First-principles data

F10 Sr4 Yb1 (I4/mmm, no. 139) was studied in hybrid DFT (HSE06), where its computed least direct gap equals 2.30 eV, its computed band gap with spin-orbit coupling equals 1.63 eV and its computed least direct gap with spin-orbit coupling equals 1.66 eV.
Within r2SCAN+rVV10, a tetragonal Sn(101)/β′-TaRu(110) stack is found to have a work of separation of 3.03 J/m², a shortest distance across of 2.78 Å and a contact potential of -0.533 eV.
CdMg4SSe4 (I-4m2) was studied in DFT (PBEsol), where its lowest optical phonon at the zone centre (negative if imaginary) equals 40.87 cm⁻¹.
A N_{O} center in Co1 La3 O6 S3 W1 (P63/m, no. 176) was studied in r2SCAN with HSE06 band edges (remark: further charges may be stable), where its emission width at 300 K (electron capture at charge 0) equals 0.36 eV.
wurtzite-stannite Cu2HgSiS4 (110) (HgS-terminated, with CuS beneath, from the bulk band edges) was studied in hybrid DFT (HSE06), where its surface ionization energy equals 5.63 eV.
An isolated Au solute atom in Hf6 N1 Sc1 (C2/c, no. 15) was studied in DFT (r2SCAN), where its heat of solution of Au equals -0.50 eV, its heat of solution of Au at saturation equals 1.64 eV and its change of volume by one atom of Au equals -8.1 Å³.
Ta2Mn3Ir (R-3m) was studied in DFT (r2SCAN), where its resistivity times mean free path along worst axis equals 27.0 ×10⁻¹⁶ Ω m².
Within DFT (r2SCAN), Ca3 Sn1 (P63/mmc, no. 194) is found to have a shear modulus of 22.8 GPa, a Young's modulus of 55.4 GPa, a Poisson ratio of 0.21, a density of 3.18 g/cm³, a hydrostatic bulk modulus of 32.2 GPa and a universal anisotropy index of 0.08.
Within DFT (r2SCAN), Ag5 Ir1 Sc6 (Cmmm, no. 65) is found to have a mean Bader charge (Sc) of 1.56 e, a mean Bader charge (Ir) of -2.47 e and a mean Bader charge (Ag) of -1.38 e.
Ge2 Sb2 Ta1 Ti1 (P4mm, no. 99) was studied in DFT (r2SCAN), where its mean interband ε2 from 800 to 2500 nm equals 17.
Within r2SCAN+rVV10, C9H12BIO5 (P-1, no. 2) is found to have an elastic constant (C24) of 1.6 GPa, an elastic constant (C25) of -4.4 GPa, an elastic constant (C26) of -7.2 GPa, an elastic constant (C34) of 7.0 GPa, an elastic constant (C35) of -0.3 GPa and an elastic constant (C36) of -0.9 GPa.
monoclinic cacodylic acid (C2H7AsO2) was studied in r2SCAN+rVV10, where its electrons per atom (filled shells, As 4p) equals 1.7, its band centre from the valence band top (filled shells, As 4p) equals -4.16 eV, its electrons per atom (filled shells, O 2p) equals 5.0 and its band centre from the valence band top (filled shells, O 2p) equals -2.01 eV.
C38-type manganese aluminum germanide (under uniaxial strain of +0.5% in the [100] direction) was studied in DFT (PBEsol), where its density of states within about 0.2 eV of the Fermi level equals 0.570 states/eV per atom, its spin polarisation near the Fermi level equals -46.49 %, its largest spin moment on one atom equals 1.799 μB, its energy relative to the unstrained cell equals 0.115 meV/atom and its uniaxial stress, positive in tension equals 0.543 GPa. When unstrained MnAlGe (P4/nmm) is measured, the ordered moment is 1.4 μB (powder, for Mn, neutron diffraction).
Within r2SCAN+rVV10 with HSE06 band edges, interstitial Ta in galena (PbS) (Fm-3m) (in the growth that favours it most) (remark: further charges may be stable) is found to have a formation energy with Fermi level at valence band top (charge +5) of 0.58 eV, a formation energy with Fermi level at valence band top (charge +4) of 1.36 eV, a formation energy with Fermi level at valence band top (charge +3) of 2.15 eV, a formation energy with Fermi level at valence band top (charge +2) of 2.95 eV, a formation energy with Fermi level at valence band top (charge +1) of 3.75 eV and a formation energy with Fermi level at valence band top (charge 0) of 4.55 eV.
ordered Cs1.5Na0.5UTe3 (C2/m, no. 12) was studied in r2SCAN+rVV10, where its nearest neighbours (U–Te) equals 3.07 Å, its nearest neighbours (Na–Te) equals 3.25 Å and its nearest neighbours (Cs–Te) equals 3.71 Å.
a hexagonal Hf3Al3C5(0001)/rhombohedral CuInO2(11-20) stack was studied in r2SCAN+rVV10, where its shortest distance across equals 1.75 Å and its interface dipole equals -0.251 eV.